Simulation summary

crystal & space group & system & theory & mean atomic volume [Å^3/atom] & experimental value \\
\hline
rubidium potassium palladium phosphide RbKPdP2 & Cmcm & - & r2SCAN & 27.1 & - \\
cobalt fluoride (CoF2) & Fm-3m & - & r²SCAN+U & 10.3 & CoF2 (P42/mnm): volume 11.69 Å³/atom (diffraction) \\
2H-SnS2 & P-3m1 & at 0.5 GPa & PBE+D3 & 22.8 & - \\
lithium triborate (LiB3O5) & P2_1 & - & PBE & 7.5 & LiB3O5 (Pna21): volume 8.95 Å³/atom (223 K, diffraction) \\
antimony sulfobromide (SbSBr) & Pnma & - & r²SCAN+D4 & 27.2 & volume 26.75 Å³/atom (diffraction) \\
Ba2Sn intermetallic & Pnma & - & HSE06 & 44.5 & - \\
Nowotny–Juza LiMgAs & - & at a pressure of 5 GPa & PET-OMat-S (machine-learned potential) & 18.2 & - \\
Sr2MgB2O6 & C2/m & - & PBEsol & 11.2 & volume 11.35 Å³/atom (113 K, diffraction) \\
zinc telluride (ZnTe) & - & at a pressure of 1 GPa & PET-MAD-S 1.6 (machine-learned potential) & 28.0 & ZnTe (F-43m) at ambient pressure: volume 28.08 Å³/atom (diffraction) \\
SrHgO2 & R-3m & - & PBEsol & 19.9 & SrHgO2 (P3221): volume 20.14 Å³/atom (diffraction) \\
Au3TaS2Te2 & Cmm2 & ε_biax = -0.8% in the (010) plane & LDA & 26.1 & - \\
lithium lanthanum gold oxide LiLaAu2O5 & P1 & - & r2SCAN & 13.6 & - \\
lutetium iridium silicide LuIrSi & Pnma & - & r2SCAN & 17.0 & volume 16.97 Å³/atom (diffraction) \\
rock-salt SrO & Fm-3m & -2% biaxial strain in the (001) plane & PBEsol & 16.3 & unstrained SrO (Fm-3m): volume 14.99 Å³/atom (diffraction) \\
TiV2Cr intermetallic & F-43m & - & PBE & 13.7 & - \\
α-bismuth & - & at a pressure of 1 GPa & PBE & 35.5 & Bi (R-3m) at ambient pressure: volume 35.38 Å³/atom (diffraction) \\
thallium copper mercury oxide Tl4CuHgO4 & C2/c & - & r²SCAN+rVV10 & 21.7 & - \\
Hg4(OH)Cl3 & Pm & - & r²SCAN+D4 & 23.6 & - \\
sodium copper aluminum arsenide Na2CuAlAs2 & Pccm & - & r2SCAN & 19.4 & - \\
LuIrSe3 & Pnma & - & r2SCAN & 20.5 & - \\
sodium copper sulfide Na4Cu2S3 & C2/m & - & r2SCAN & 22.9 & - \\
potassium chromium oxide KCr3O8 & C2/m & - & r²SCAN+rVV10 & 14.2 & volume 14.85 Å³/atom (diffraction) \\
gadolinium rhenium boride GdReB2 & Pnma & - & r2SCAN & 12.8 & - \\
lanthanum scandium oxide La3ScO & Pm-3m & - & r2SCAN & 27.0 & - \\
LaCu2 intermetallic & P6/mmm & - & PET-OMat-S (machine-learned potential) & 20.7 & volume 20.81 Å³/atom (diffraction) \\
RbGeSiH & Pmn2_1 & - & r2SCAN & 22.8 & - \\
ytterbium nickel hydride YbNiH3 & Pm-3m & - & r2SCAN & 8.5 & - \\
lithium carbide LiC & Immm & at a pressure of 4 GPa & PBE+D3 & 10.6 & LiC (Immm) at ambient pressure: volume 11.99 Å³/atom (diffraction) \\
indium oxyiodide (InOI) & Pmmn & - & rev-vdW-DF2 & 24.5 & - \\
galena (PbS) & Fm-3m & +3% biaxial strain in the (111) plane & PBEsol & 26.4 & unstrained PbS (Fm-3m): volume 26.06 Å³/atom (250 K, diffraction) \\
Hf5Pb intermetallic & P-62m & - & r2SCAN & 22.4 & - \\
α-boron suboxide & - & - & PET-OMat-S (machine-learned potential) & 7.4 & volume 7.37 Å³/atom (diffraction) \\